Computed values

intermetallic Ca2Cu (Pnma); DFT (r2SCAN); resistivity at 300 K: 17.0 μΩ cm
intermetallic ZnRh3 (I4/mmm); DFT (r2SCAN); resistivity at 300 K: 11.3 μΩ cm
ordered Ta1.5Nb0.5Mo (P4/mmm); DFT (r2SCAN); resistivity at 300 K: 13.7 μΩ cm
intermetallic BaIrCuAl5 (Imm2); PBEsol+SOC; resistivity at 300 K: 19.0 μΩ cm
Ti3SiC (Cmcm); DFT (r2SCAN); resistivity at 300 K: 28.0 μΩ cm
Y2AgGa (P4/mmm); DFT (r2SCAN); resistivity at 300 K: 31.1 μΩ cm
intermetallic YScAu4 (P4/mmm); DFT (r2SCAN); resistivity at 300 K: 12.0 μΩ cm
A-site-ordered perovskite CaMn3V4O12; DFT (PBEsol); resistivity at 300 K: 86.0 μΩ cm
FeB-type TiSi (Pnma); DFT (r2SCAN); resistivity at 300 K: 20.9 μΩ cm [measured: resistivity = 61 μΩ cm (B27)]
yttrium magnesium boride (YMgB4) (P6/mmm), 1 + 1 superlattice; DFT (r2SCAN); resistivity at 300 K: 32.0 μΩ cm
intermetallic Ba5Mg (P4/mmm); DFT (PBEsol) (remark: doubtful); resistivity at 300 K: 130.1 μΩ cm
manganese osmium boride (MnOs3B8) (P63/mmc); DFT (PBEsol); resistivity at 300 K: 16.0 μΩ cm
monoclinic Cr3Se4; DFT (PBEsol); resistivity at 300 K: 63.0 μΩ cm [measured: resistivity = 1100 μΩ cm (polycrystal, 300 K, van der Pauw)]
AlB2-type titanium diboride (P6/mmm); DFT (r2SCAN); resistivity at 300 K: 6.7 μΩ cm [measured: resistivity = 7.4 μΩ cm (polycrystal, 99% dense, 298 K, four-point ac impedance)]
intermetallic Pr3Zn11 (Immm); DFT (r2SCAN); resistivity at 300 K: 66.0 μΩ cm
zirconium boride (Zr3B4) (Immm); DFT (r2SCAN); resistivity at 300 K: 20.5 μΩ cm